First-principles data

Q: What does DFT-r2SCAN give for Be4Si2BPN8 in P1?
A: The volume per atom is 7.8 Å³/atom.

Task: estimate the r2SCAN+rVV10 result for Rh3Zr2Hf in Immm.
Answer: volume per atom 17.7 Å³/atom

Q: What does PET-OMAD-S (machine-learned potential) give for In2ScYN4 in P4mm?
A: The volume per atom is 12.7 Å³/atom.

Q: What does DFT-r2SCAN give for RuAsP in P2/m?
A: The volume per atom is 15.7 Å³/atom.

Task: estimate the MACE-MPA-0 (machine-learned potential) result for anti-rutile Ti2N.
Answer: volume per atom 12.3 Å³/atom
As measured, it has a volume of 12.37 Å³/atom (diffraction).

Task: estimate the DFT-r2SCAN result for Zr6Ru5Zn in Immm.
Answer: volume per atom 17.5 Å³/atom

Q: What does r2SCAN+rVV10 give for C14H8N2O8 in P-1?
A: The volume per atom is 9.7 Å³/atom.
Measurements on it find a volume of 10.32 Å³/atom (296 K, diffraction).

Q: What does DFT-r2SCAN give for RuPt4Ga2 in Ibam?
A: The volume per atom is 15.0 Å³/atom.

Q: What does DFT-HSE06 give for Ga2HfO5 in C2/m?
A: The volume per atom is 12.9 Å³/atom.

Task: estimate the DFT-PBEsol result for La2VWN4 in Pmma (2 + 2 superlattice).
Answer: volume per atom 13.6 Å³/atom

Task: estimate the DFT-r2SCAN result for RhZrHf in I4mm.
Answer: volume per atom 18.9 Å³/atom

Task: estimate the DFT-r2SCAN result for Cr5VSi2 in P-4m2.
Answer: volume per atom 11.6 Å³/atom

Task: estimate the vdW-DF2 result for NiPtSr in Imma.
Answer: volume per atom 20.5 Å³/atom

Q: What does r2SCAN+rVV10 give for hexagonal InHoO3?
A: The volume per atom is 13.7 Å³/atom.

Task: estimate the DFT-r2SCAN result for LiBa2CuH6 in Fm-3m.
Answer: volume per atom 12.4 Å³/atom

Q: What does DFT-r2SCAN give for Ni5Zr in Cmmm (+0.8% uniaxial deformation along [010])?
A: The volume per atom is 12.1 Å³/atom.